{"formula": "AlO6ScTe", "sg": "P-31c", "case": "substitutional Ce impurity at the Sc site (Ce_Sc)", "xc": "r2SCAN with HSE06 band edges", "transition level above valence band (+1/0) [eV]": 3.34, "transition level below conduction band (+1/0) [eV]": 1.95}
{"formula": "Ni5Sb", "sg": "Cmme", "xc": "r²SCAN", "electrons per atom (filled shells, Ni 3d)": 8.9, "band centre from the Fermi level (filled shells, Ni 3d) [eV]": -2.02, "electrons per atom (filled shells, Sb 5s)": 1.6, "band centre from the Fermi level (filled shells, Sb 5s) [eV]": -11.23, "electrons per atom (filled shells, Sb 5p)": 3.6, "band centre from the Fermi level (filled shells, Sb 5p) [eV]": -5.45}
{"formula": "SrPO3F (strontium monofluorophosphate)", "sg": "P2_1/c", "xc": "r²SCAN", "remark": "without LO-TO splitting", "top optical phonon [cm-1]": 1199, "measured": "highest zone-centre phonon 1192 cm⁻¹ (powder, ATR infrared spectroscopy)"}
{"formula": "CN2OTe2", "sg": "P2_12_12_1", "xc": "SOGGA", "remark": "doubtful: it includes the strain energy of another functional's geometry", "energy of formation [eV/atom]": 0.49}
{"formula": "Ga2NiV", "sg": "P4/mmm", "xc": "r²SCAN", "mean interband ε2 from 800 to 2500 nm": 32}
{"formula": "K2N2Si", "sg": "Ibam", "xc": "HSE", "calculated least direct gap [eV]": 3.52}
{"formula": "AsGaIn2Sb2", "sg": "P-4m2", "xc": "GGA-PBEsol", "energy of formation [eV/atom]": -0.11}
{"formula": "CaLaNi", "sg": "I4mm", "xc": "WC", "density of states within about 0.2 eV of the Fermi level [states/eV per atom]": 1.146}
{"formula": "Al8As3P4Sb", "sg": "P3m1", "case": "uniaxial [11-20] strain of -2.25%", "xc": "r2SCANh", "calculated smallest direct gap [eV]": 1.285}
{"formula": "Ag2La2Mg3", "sg": "C2/m", "xc": "r²SCAN", "states at the Fermi level per eV per atom of its element (La 5d)": 1.50, "states at the Fermi level per eV per atom of its element (La 4f)": 0.13, "states at the Fermi level per eV per atom of its element (Ag 4d)": 0.046}
{"formula": "CdHg3Se8Zn4", "sg": "P3m1", "xc": "r2SCAN+rVV10", "energy of formation [eV/atom]": -0.56}
{"formula": "AlSc6Sn2", "sg": "P-62m", "xc": "r²SCAN", "electrons per atom (filled shells, Sn 5p)": 3.5, "band centre from the Fermi level (filled shells, Sn 5p) [eV]": -2.23}
{"formula": "N2SZr3", "sg": "P6_3/mmc", "xc": "r²SCAN", "mean Bader charge (Zr) [e]": 1.82, "mean Bader charge (N) [e]": -1.97, "mean Bader charge (S) [e]": -1.51}
{"formula": "AuScAs2O7", "sg": "C2", "xc": "r²SCAN", "mean electron mass [m_e]": 0.54}
{"formula": "Co8(AsPO7)(P2O7)3", "sg": "P1", "xc": "r2SCAN+U", "bulk modulus [GPa]": 125}
{"formula": "Ni2PtSb6", "sg": "P-31m", "xc": "r²SCAN", "electrons per atom (filled shells, Ni 3d)": 8.9, "band centre from the Fermi level (filled shells, Ni 3d) [eV]": -2.67, "electrons per atom (filled shells, Pt 5d)": 9.0, "band centre from the Fermi level (filled shells, Pt 5d) [eV]": -4.09, "electrons per atom (filled shells, Sb 5s)": 1.8, "band centre from the Fermi level (filled shells, Sb 5s) [eV]": -9.53}